With r²SCAN+rVV10, we obtain for a silver(111) coating on Al-terminated 211 MAX-structured Ti2AlC(0001) a work of separation (WoS) of 2.36 J/m2, a work of adhesion W_ad (at most 2γ_metal) of 2.36 J/m2, a contact angle of 25.1 ° and an interfacial distance of 2.21 angstrom.
Calculations on C7H4N2O2 (P212121) with r²SCAN+SOC yield a valence-band spin splitting of 0.00 meV and a spin-splitting energy ΔE (CB) of 0.00 meV.
With r²SCAN+rVV10 with HSE06 band edges, we obtain for the zinc sulfide (10-10) (P6_3mc) [4H polytype]/KNdS2(0001) (R-3m) heterojunction (remark: 4f levels left out) a valence band offset of the film with respect to the substrate of -3.17 eV and a conduction band offset of the film with respect to the substrate of -2.80 eV.
Calculations on Cu4 Mg2 O21 V6 (P1) with r²SCAN+U yield a formation energy per atom of -2.09 eV per atom.
Measurements on NiSi (Pnma) find a Debye temperature of 497 K (single crystal, calorimetric, T^3 term of the low-temperature specific heat). With DFT (r2SCAN), we obtain for B2 NiSi (Pm-3m) (remark: metallic, and in good metals electrons carry most of the heat) an electronic thermal conductivity LσT at 300 K (Wiedemann–Franz) of 38 W/m·K, a K/G of 7.20, a longitudinal wave velocity of 6.02 km s⁻¹, a shear wave velocity of 2.06 km s⁻¹, a Debye velocity of 2.34 km s⁻¹, a characteristic Debye temperature Θ of 314 K and a κ_L,min of 1.1 W/m·K.
With DFT (r2SCAN), we obtain for Al3 Cu1 Ge2 Ti3 (P-62m) a formation energy per atom of -0.47 eV per atom.
Measurements on Mg2 O4 Si1 (orthorhombic, Pnma) find a Young's modulus of 201 GPa (polycrystal, 293 K, isotropic average from single-crystal data). Measurements on Mg2 O4 Si1 (β) find a shear modulus of 114 GPa (298 K, Voigt-Reuss-Hill average). Calculations on Mg2 O4 Si1 (P-3m1) with PBEsol0 yield a VRH shear modulus G of 75.22 GPa, a Hill Young's modulus E_H of 189.0 GPa, an elastic stiffness constant C11 of 191.4 GPa, an elastic stiffness constant C12 of 84.58 GPa, an elastic stiffness constant C13 of 69.44 GPa and an elastic stiffness constant C33 of 370.8 GPa.
With DD-RSH-CAM, we obtain for the Zn_Se defect in ordered Mg0.25Zn0.75Se (P-43m) an E(2+/+) - E_VBM of 2.10 eV, an E_CBM - E(2+/+) of 1.23 eV, an E(+/0) - E_VBM of 2.24 eV, an E_CBM - E(+/0) of 1.10 eV, an E(0/-) - E_VBM of 2.97 eV and an E_CBM - E(0/-) of 0.37 eV.